According to LDA, GaBiS2 (space group R-3m) has a calculated band-gap energy of 0.00 eV.
At the r²SCAN level, Na2BeF4 (space group P21/c) shows an energy separation between the two highest valence bands of 0.00 eV.
At the r²SCAN level, a neutral V vacancy in Cu11V6O26 (space group P-1) (site 2i at 0.43 0.09 0.25, V-rich) shows an unrelaxed formation energy E_f of 15.11 eV and a change in net magnetisation of 3 Bohr magnetons.
At the r²SCAN level, GdPt2Ge2 (space group P4/nmm) shows an electronic density of states at the Fermi level N(EF) of 0.48 per eV per atom.
At the LDA level, the (100) surface of Ni4ZnAl (space group C2/m) (11.5 Å film) shows a near-Fermi-level density of states (DOS, window half-width ≈ 0.2 eV) of 0.927 states/eV per atom.
At the r²SCAN level, a ZnCu2SiTeS3(11-1) slab (space group Cm) (terminated by a half layer of Zn over S, from the bulk band edges) shows a surface electron affinity (EA) of 3.99 eV.
At the DD-RSH-CAM with spin-orbit coupling level, ScAuSr2O4 (space group I4/mcm) shows a calculated band-gap energy of 3.96 eV.
According to r2SCAN+rVV10 with HSE06 band edges, P-3m1 La2O3(0001) on Fd-3m Ge(111) has a VBM of the film relative to the substrate of -4.03 eV and a CBM of the film relative to the substrate of 0.573 eV.
At the r²SCAN level, Sc2Cu2Ra4O9 (space group Fmmm) shows a minimum copper–oxygen bond distance d_min of 1.81 Å, a minimum scandium–oxygen bond distance d_min of 2.10 Å and a minimum radium–oxygen bond distance d_min of 2.78 Å.
According to r2SCAN0, YCd4O10B3 (space group Cm) has an E_f of -2.29 eV per atom.
According to r2SCAN and r2SCAN+rVV10, K2SiP2 (space group Ibam) has an εs of 8.8.
At the HSE level, CuIn2AsS2 (space group I-4m2) shows a calculated minimum direct energy gap of 0.64 eV.
At the GGA-PBEsol level, a neutral Fe-on-Ni antisite in MnFe2Ni (space group I4/mmm) (36-atom cell) (remark: doubtful) shows a near-Fermi-level density of states (DOS, window half-width ≈ 0.4 eV) of 1.037 states/eV per atom, a spin polarization around the Fermi energy of -20.40 %, a net magnetic moment of the simulation cell (spin only) of 17.05 Bohr magnetons and a largest local spin magnetic moment μ_spin of 2.298 Bohr magnetons.
According to r2SCAN+rVV10, Hf₀.₃₉Zr₀.₃₆La₀.₂₅O₀.₉₃₈N₀.₆₂₅ glass (remark: a learned potential made the glass; this method failed its lab check; its conductivities tend to be low) has an Allen–Feldman κ at 100 K of 0.400 W/(m·K), an Allen–Feldman κ at 150 K of 0.543 W/(m·K), an Allen–Feldman κ at 200 K of 0.648 W/(m·K), an Allen–Feldman κ at 250 K of 0.723 W/(m·K), an Allen–Feldman κ at 400 K of 0.839 W/(m·K) and an Allen–Feldman κ at 500 K of 0.875 W/(m·K).
According to HSE12, cubic hafnium oxide has an average volume per atom of 10.7 Å³/atom. Experimentally, it has a volume of 11.15 Å³/atom (diffraction).
According to PET-OMat-S (machine-learned potential), In3GaAs3Sb (space group Pm) (-1.5% uniaxial strain along [001]) has an energy difference ΔE with respect to the unstrained lattice of 1.388 meV atom⁻¹ and a uniaxial normal stress (compression negative) of -0.987 GPa.
At the HSE06 + SOC level, electrons in CuSi2P3 (space group Imm2) shows a peak τ-scaled power factor σS²/τ at 300 K of 13 ×10¹⁰ W/(m K² s), a peak τ-scaled power factor σS²/τ at 600 K of 40 ×10¹⁰ W/(m K² s) and a peak τ-scaled power factor σS²/τ at 900 K of 72 ×10¹⁰ W/(m K² s).
At the r2SCAN+U level, Ca2Fe2Si5O15H (space group P-1) shows an elastic constant C11 of 177 GPa, an elastic constant C12 of 59.2 GPa, an elastic constant C13 of 51.8 GPa, an elastic constant C22 of 166 GPa, an elastic constant C23 of 70.5 GPa and an elastic constant C33 of 233 GPa.
According to r2SCAN+rVV10, Ba3SbP (space group P21/c) has an elastic constant C44 of 19.8 GPa, an elastic constant C55 of 9.7 GPa, an elastic constant C66 of 15.8 GPa, an elastic constant C15 of -2.9 GPa, an elastic constant C25 of -0.3 GPa and an elastic constant C35 of -7.3 GPa.
According to r2SCAN+rVV10, SnSr2GeSe4 (space group P2/m) has a convex hull distance ΔE_hull of 126 meV atom⁻¹, a cohesive energy Ec of 4.04 eV per atom, a mass per unit volume of 5.10 g/cm³ and a formation enthalpy with spin-orbit coupling of -1.254 eV per atom.
According to r2SCAN+U+rVV10, NH4CrF4 (space group P42/mbc) has an electric field gradient Vzz at N of -0.024 ×10²¹ V/m², an asymmetry parameter η of the N EFG tensor of 0.00, a magnitude of CQ(N) of 0.012 MHz, a maximum nitrogen nuclear quadrupole resonance (NQR) frequency of 0.009 MHz, an electric field gradient Vzz at H of 2.86 ×10²¹ V/m² and an asymmetry parameter η of the H EFG tensor of 0.02.
According to r²SCAN, U3NaO5S3 (space group P-62m) has an effective mass of holes in the a–b plane of 7.7 m_e.
At the r2SCAN+rVV10 level, SrRb4Br6 (space group R-3c) shows a ⟨V_Bader⟩(Rb) of 29.2 Å³, a ⟨V_Bader⟩(Sr) of 18.6 Å³ and a ⟨V_Bader⟩(Br) of 44.2 Å³.
At the HSE level, AgAsSe2 (space group R3m) shows an E_f of -0.05 eV per atom. Experiment gives AgAsSe2 (phase not stated) a formation enthalpy of -54.4 kJ/mol (298 K, EMF).
According to r2SCAN+rVV10, C10H13N3O6 (space group P1) has a convex hull distance ΔE_hull of 173 meV atom⁻¹, a cohesive energy Ec of 4.82 eV per atom and a mass per unit volume of 1.65 g/cm³.
According to r2SCAN+rVV10, Bi3TiNbO9 (bismuth titanium niobate) (space group P21) has a calculated band-gap energy of 2.91 eV. In experiments on Bi3TiNbO9 (Cmc21), the band gap is 3.1 eV (undoped).
At the r2SCAN+rVV10 level, HgK2S2 (space group Pbcm) shows a calculated minimum direct energy gap of 2.48 eV and a calculated Eg (with SOC) of 2.49 eV.
According to r²SCAN, PbHgPd3Se2 (space group R-3m) has a compression modulus of 70 GPa.
At the r²SCAN level, LaNaOTe (space group P4/nmm) shows a me* of 1.74 m_e.
According to r2SCAN+rVV10, rhombohedral boron nitride (uniaxial ε_[11-20] = +2%, ε⊥ = 0) has an average nearest-neighbor distance ⟨dNN⟩ of 1.450 Å, a shortest N nearest-neighbour distance of 1.450 Å and a distance from N to its farthest first-shell neighbor of 1.464 Å.
According to LDA, cubic Laves phase Co2Ti (under biaxial strain of +3% in the (110) plane, other dimensions fixed) has a calculated band-gap energy of 0.00 eV.
At the r²SCAN level, LiSb4F13 (space group I-4) shows an electron DOS effective mass of 3.9 m_e, an effective density of states in the conduction band at 300 K of 1.9e+20 cm⁻³, an energy of the next conduction band above the lowest one of 0.24 eV, a hole effective mass mp* of 9.0 m_e, a mdh* of 14 m_e and a hole effective density of states (Nv) at 300 K of 1.3e+21 cm⁻³.